Simulation summary

Tl$_2$BeBr$_4$ (P4$_2$/mcm); r2SCAN; total magnetic moment per atom: 0.00 μ_B/atom
LiZnMn2Te4 (I-4); PBE; mean atomic volume: 30.4 Å³ per atom
CsHoS$_2$ (P6$_3$/mmc), temperature: 300; Boltzmann equation in r2SCAN+rVV10; orientation-averaged phonon thermal conductivity at 300 K from r²SCAN Boltzmann transport calculations: 4.23 W/(m K); smallest eigenvalue of the κ$_L$ tensor at 300 K (r2SCAN-BTE): 2.80 W/(m K); lattice thermal conductivity anisotropy ratio κ$_{max}$/κ$_{min}$ at 300 K (BTE, r2SCAN): 1.76; mean relative phonon linewidth at 300 K (dispersion-corrected r2SCAN): 1.6 %; wave-like tunneling fraction of the lattice thermal conductivity at 300 K from r2SCAN with van der Waals corrections: 2 %
CsCl-type ZrRu, +1.5% biaxial strain in the (001) plane; PET-MAD-S 1.6 (machine-learned potential); mean atomic volume: 17.9 Å³ per atom; vs experimental value: unstrained ZrRu (Pm-3m): volume 17.16 Å³/atom (diffraction)